Simulation summary

At the rev-vdW-DF2 level, LiSbS2 (space group Cm) shows a theoretical density of 3.81 g cm⁻³, an energy above the lowest-energy combination of other phases of 15 meV atom⁻¹ and a DOS at EF of 0.00 per eV per atom.
According to DFT-PBEsol, Mg2AsH (space group P4/mmm) has a lowest q = 0 optical phonon frequency ν_opt (minus sign if imaginary) of 108.2 cm-1.
According to DFT-PBE, BN (space group F-43m) (-3% uniaxial strain along [110]) has a theoretical bandgap energy of 4.17 eV. Measurements on unstrained BN (cubic, F-43m) find a band gap of 6.4 eV.
At the r2SCAN+rVV10 level, TiP2S6 (space group R3) shows an atomic volume of 22.1 A^3/atom. Experimentally, TiP2S6 (Fdd2) has a volume of 24.13 Å³/atom (diffraction).
At the DFT-PBEsol level, B2AsSb (space group R3m) (-1.5% uniaxial strain along [0001]) shows an elastic constant C13 of 46.88 GPa, an elastic constant C33 of 301.8 GPa, an elastic constant C44 of 95.51 GPa, a strain-induced change in total energy of 3.192 meV atom⁻¹, a tension-positive uniaxial stress of -4.284 GPa and a Voigt-Reuss-Hill Poisson ratio ν_VRH of 0.177.
At the DFT-PBEsol level, Ti4C (space group R-3m) shows a phonon-limited resistivity along the most conductive direction at room temperature of 36.46 uOhm cm, a ρ_max/ρ_min over crystal directions of 2.04, a phonon-limited electrical resistivity at 77 K from the Ziman formula of 6.15 uOhm cm, a phonon-limited TCR at room temperature of 0.38 % per K, an electron momentum relaxation time at room temperature (Drude model) of 9.7 fs and an unscreened plasma energy ħω_p calculated with the PBEsol functional of 3.38 eV.
According to DFT-PBE, Sc4GaAl (space group P-6m2) has an enthalpy of formation of -0.42 eV per atom.
At the DFT-r2SCAN level, Zr6RuPb2 (space group P-62m) shows an α²F-weighted log-average phonon energy from r2SCAN of 11.5 meV, a r2SCAN London penetration depth λL in the clean limit of 77 nm, a ξ_clean (r²SCAN) of 30 nm, a Fermi-surface variation of the superconducting energy gap Δ calculated with r2SCAN of 43 % and a twice the first moment of the Eliashberg function α²F(ω) in r2SCAN of 179 meV².
According to DFT-r2SCAN, Li3SmBi2 (space group P-3m1) has a theoretical density of 7.01 g cm⁻³, an energy above the lowest-energy combination of other phases of -21 meV atom⁻¹ and a DOS at EF of 0.02 per eV per atom.
At the DFT-r2SCAN level, Ni6Be3C (space group Cmmm) shows a net magnetic moment μ of 0.00 Bohr magnetons per atom.
According to DFT-r2SCAN, AgScO (space group P4/nmm) has an atomic volume of 15.7 A^3/atom.
At the r2SCAN+U level, Li3V2O5 (space group P-1) shows a theoretical density of 3.86 g cm⁻³ and an energy above the lowest-energy combination of other phases of 25 meV atom⁻¹.
At the DFT-PBEsol level, Y2PtAuZn2 (space group P4mm) (2/2 superlattice) (remark: doubtful: the k-mesh, or the interpolation on it, may be too coarse) shows a unit-cell edge length a of 3.514 Å and a length of lattice vector c of 18.54 Å.
At the PET-MAD-S 1.6 (machine-learned potential) level, In2AlN2Sb (space group I-4m2) shows a lowest q = 0 optical phonon frequency ν_opt (minus sign if imaginary) of -65.06 cm-1.
According to DFT (LDA), TaMo (space group P4/nmm) has an atomic volume of 16.0 A^3/atom.
At the the learned potential PET-OMATPES, at its own relaxed structure and not DFT's level, LaGdN6H12 (space group R3) shows a V0 (MLIP-relaxed structure) of 10.66 A^3/atom, a ML-potential energy of formation for structures optimised with the same potential of -0.637 eV per atom and a ML-potential decomposition energy (negative if stable, all structures relaxed with the same potential) of -37 meV atom⁻¹.
According to r2SCAN+rVV10, V2H(PO4) (space group I4_1/amd) has an enthalpy of formation of -2.02 eV per atom.
According to rigid-ion Morse (force field), α-LiAlO2 (space group R-3m) (+1.12% shear strain between [0001] and [1-100]) has a strain-induced change in total energy of 0.243 meV atom⁻¹ and a shearing stress of 0.882 GPa.
According to DFT-r2SCAN, Tc3Ir (space group P6_3/mmc) has a B0 of 335 GPa.
At the r2SCAN+rVV10 level, Cs2TeI2Cl4 (space group C2/m) shows a static k value of 8.8.
At the vdW-DF level, a sheet of NbS2 (space group P-3m1) (3 layers) shows an energy of cleavage of 0.38 J/m^2.
According to DFT-r2SCAN, SrSi (space group P21/c) has a theoretical density of 3.49 g cm⁻³, an energy above the lowest-energy combination of other phases of 77 meV atom⁻¹ and an atomisation energy per atom of 3.70 eV per atom. Measurements on SrSi (CrB type (CaSi isotype), Cmcm) find a density of 3.47 g/cm³ (single crystal, X-ray density).
At the DFT-PBE level, AgBrCl4 (space group Pccm) shows a theoretical Eg (direct) of 1.99 eV.
According to r2SCAN+rVV10, Ta5WSe3 (space group Pmmn) has a net magnetic moment μ of 0.00 Bohr magnetons per atom.
According to DD-r2SCANH with spin-orbit coupling, RbScSiO4 (space group I-4) has an energy by which the lowest direct gap exceeds the band gap with the DD-r2SCANH functional of 0.00 eV.
At the r2SCAN+rVV10 level, LuScS3 (space group Imm2) shows a net magnetic moment μ of 0.00 Bohr magnetons per atom.
According to DFT-r2SCAN, orthorhombic PbHfO3 (space group Pbam) has a CBM effective mass of 0.37 m_e.
At the DFT-r2SCAN level, NaPH2 (space group Imm2) shows a net magnetic moment μ of 0.00 Bohr magnetons per atom.
At the HSE06+D3 level, Tl4I3Br (space group Pm-3m) shows a theoretical bandgap energy of 2.05 eV.
At the DFT-r2SCAN level, Li5ReO6 (space group C2/m) shows an enthalpy of formation of -2.15 eV per atom.
According to DFT (LDA), Ge substituting for B (next to 1 N) in B2NP (space group R3m) (1 in 26) (remark: doubtful: it includes the strain energy of another functional's geometry) has a substitution energy of 5.57 eV.
According to DFT-HSE06, Li3Al2Nb3O12 (space group R-3) has a theoretical bandgap energy of 4.37 eV.